Calculated properties

The (100) facet of orthorhombic TmPtSi (Pnma, orthorhombic) (terminated by 2 Tm over Si) was studied in r²SCAN, where its work function φ equals 3.34 eV.
Within r²SCAN, the (112) facet of tetragonal Ni3CuGe6 (I4/mmm, tetragonal) (ISPIN = 1) is found to have a work function φ of 4.51 eV.
The (010) facet of orthorhombic CrPt5 (Cmmm, orthorhombic) was studied in r²SCAN, where its work function φ equals 5.42 eV.
Within r²SCAN, the (301) facet of tetragonal TiTa4Nb4 (I4/mmm, tetragonal) is found to have a work function φ of 4.65 eV.
Within r²SCAN, the (001) facet of orthorhombic Ca3Ga3Al2 (Cmcm, orthorhombic) (terminated by CaGa over Ca) is found to have a work function φ of 3.18 eV.
Within r²SCAN, the (211) surface of Ag5Zn4 (I4/mmm) is found to have a work function φ of 4.37 eV.
Within r²SCAN, the (111) facet of tetragonal Mn4Pt2Cu2N (P4/mmm, tetragonal) is found to have a work function φ of 4.02 eV.
The (110) surface of 6H-SrIrO3 (C2/c) (ending in half a plane of O over Ir (out of SrIr) and SrIr) was studied in r²SCAN, where its work function φ equals 4.45 eV. In experiments on SrIrO3 (orthorhombic perovskite, Pnma), the work function is 5.3 eV (film, XPS secondary electron cut-off).